Simulation summary

Q: What does r²SCAN+rVV10 give for Ag2 Al1 Se4 Te1 [P1]?
A: The ΔE_hull is 118 meV/atom, the atomization energy per atom is 3.20 eV/atom, the density of states at the Fermi level is 0.37 per eV per atom, the bare Sommerfeld coefficient is 6.88 mJ/(mol K²), the density is 5.55 g/cm3 and the heat of formation with spin-orbit effects included is -0.269 eV/atom.

Task: estimate the DFT-r2SCAN result for Fe3Zn10 [Fmm2].
Answer: ΔE_hull 4 meV/atom, atomization energy per atom 2.23 eV/atom, density of states at the Fermi level 0.32 per eV per atom, bare Sommerfeld coefficient 9.9 mJ/(mol K²) and density 7.73 g/cm3

Task: estimate the DFT-r2SCAN result for Ti3Nb3Pt2 intermetallic [R32].
Answer: ΔE_hull 0.0 meV/atom, atomization energy per atom 6.21 eV/atom, density of states at the Fermi level 0.53 per eV per atom, bare Sommerfeld coefficient 10.00 mJ/(mol K²), density 10.21 g/cm3 and heat of formation with spin-orbit effects included -0.634 eV/atom

Task: estimate the r²SCAN+rVV10 result for a-(La2O3)0.667(TiO2)0.333 (remark: a learned potential made the glass).
Answer: vibrational entropy at 300 K 2.99 k_B per atom and vibrational zero-point energy 53.9 meV/atom

Task: estimate the r²SCAN+U result for Sr8Co8O23 [Fmm2].
Answer: ΔE_hull 57 meV/atom, density of states at the Fermi level 0.09 per eV per atom, bare Sommerfeld coefficient 8.2 mJ/(mol K²) and density 5.61 g/cm3

Task: estimate the PBEsol+DMFT result for yttrium cobalt copper sulfide (Y8Co3CuS4) [Cm].
Answer: Sommerfeld coefficient γ 26.42 mJ/(mol K²)

Task: estimate the DFT-r2SCAN result for CoRu3Al4 intermetallic [I4/mmm].
Answer: ΔE_hull 7 meV/atom, atomization energy per atom 5.42 eV/atom, density of states at the Fermi level 0.60 per eV per atom, bare Sommerfeld coefficient 11.20 mJ/(mol K²) and density 7.58 g/cm3

Task: estimate the DFT-r2SCAN result for lanthanum palladium sulfide (LaPd4S2) [P42/mnm].
Answer: ΔE_hull 130 meV/atom, atomization energy per atom 4.60 eV/atom, density of states at the Fermi level 0.46 per eV per atom, bare Sommerfeld coefficient 7.49 mJ/(mol K²) and density 8.73 g/cm3

Q: What does DFT-r2SCAN give for Cs3(B12H12)I [R-3m]?
A: The S_vib(50 K) is 101 J/(mol K), the S_vib(100 K) is 190 J/(mol K), the S_vib(200 K) is 302 J/(mol K), the S_vib(298 K) is 400 J/(mol K), the S_vib(600 K) is 678 J/(mol K) and the S_vib(1000 K) is 955 J/(mol K).

Q: What does DFT-r2SCAN give for Ag1 Mg1 O4 P1 [I-4]?
A: The S_vib(50 K) is 19.6 J/(mol K), the S_vib(100 K) is 51.1 J/(mol K), the S_vib(200 K) is 105.0 J/(mol K), the S_vib(298 K) is 148.4 J/(mol K), the S_vib(600 K) is 245.7 J/(mol K) and the S_vib(1000 K) is 327.6 J/(mol K).

Task: estimate the PBEsol+DMFT result for FeGa [Pm-3m] (remark: doubtful: the result may owe much to the strain of another method's geometry).
Answer: Sommerfeld coefficient γ 17.694 mJ/(mol K²)

Q: What does first-order quasi-harmonic phonons in HSE06 (with r²SCAN's k-mesh correction) give for hafnia (HfO2) [Pbca]?
A: The orientationally averaged CLTE at T = 300 K calculated with HSE06 is 5.4 ×10⁻⁶ K⁻¹, the HSE06 mean CLTE, 300 K to 1000 K is 6.5 ×10⁻⁶ K⁻¹, the mode-averaged Gruneisen parameter ⟨γ⟩ from HSE06 at T = 300 K is 1.36, the HSE06 thermal pressure coefficient at 300 K is 3.66 MPa/K, the HSE06 bulk modulus (Reuss average) at 300 K is 225.1 GPa and the constant-pressure heat capacity Cp at 300 K (HSE06) is 57.0 J/(mol K).
In experiments on HfO2 (Pbca), the bulk modulus is 220 GPa (at room temperature, by x-ray diffraction under pressure). In experiments on HfO2 (P21/c), the heat capacity is 60.3 J/(mol K) (298.15 K, evaluated compilation). In experiments on HfO2 (phase not stated), the linear thermal expansion coefficient is 6.5 10⁻⁶/K.